| formula | space group | method | remark | result | observed |
|---|---|---|---|---|---|
| Pt2B | P6_3/mmc | r2SCAN | - | net moment 0.00 μB per atom | - |
| ordered Cd0.2Hg0.4Zn0.4Te | R3m | PET-OMat-S (machine-learned potential) | without LO-TO splitting | top optical phonon 175 cm⁻¹ | - |
| β-Mg2Si | - | BEEF-vdW | - | volume 21.4 Å³ per atom | volume = 21.22 Å³/atom (diffraction) |
| AgSnSe2 | P4/mmm | r2SCAN | - | wavelength (dip in reflectance) 650 nm; reflectance (dip in reflectance) 30 % | - |